Calculated properties

Compound	Symmetry	System	Functional	Mean atomic volume [Å^3/atom]	experiment
rock-salt CeN	-	-1% equibiaxial strain in (111)	LAK	16	unstrained CeN (Fm-3m): volume = 15.73 Å³/atom (diffraction)
CuWTi₂	No. 123	-	r²SCAN	15	-
Ni₃Te₄Se₂	No. 12	-	r²SCAN	21	-
Ni2TeS	R3m	-	r2SCAN+rVV10	16	-
Ga₃Ca₃Ge₂	No. 63	-	r²SCAN	23	-
NiErC₂	No. 38	-	r²SCAN	12	-
ordered Sn₀.₁₂₅Si₀.₈₇₅	No. 121	at p = 1 GPa	r²SCAN	21	-
Mo₂YLaN₆	No. 6	-	r²SCAN	16	-
RhLaSiO₅	No. 15	spin-restricted	r²SCAN	12	-
Ta6W5Ru	Immm	-	r²SCAN	17	-
ordered Ta₀.₅Nb₀.₅V₅	No. 12	-	PET-OMAD-S (machine-learned potential)	14	-
GaIrMg	No. 24	-	r²SCAN	16	-
Mo₂Nb	No. 67	-	GGA-PBEsol	16	-
lawrencite (FeCl₂)	No. 166	-	LDA	19	volume = 21.91 Å³/atom (diffraction)
TiZrGe	No. 129	-	r²SCAN	18	-
Al₁₂LaO₁₉	No. 194	-	r²SCAN	9	-
LaGaSbBi	No. 20	-	PET-OMat-S (machine-learned potential)	29	-
ZrNb	Pmm2	-	HSE06	20	-
Sc3CuSe	C2/m	-	r²SCAN	20	-
Zn₅LaSr₄	No. 123	-	r²SCAN	29	-
Ti₅TlSe₈	No. 12	-	r²SCAN	22	volume = 21.22 Å³/atom (diffraction)
ZrPdAuIn	F-43m	+2% biaxial strain in the (111) plane	MACE-MPA-0 (machine-learned potential)	19	-
Al₆CuPtRu	No. 99	-	GGA-PBEsol	17	-
ordered Nb₀.₈Ta₀.₂C	No. 87	-	BEEF-vdW	11	-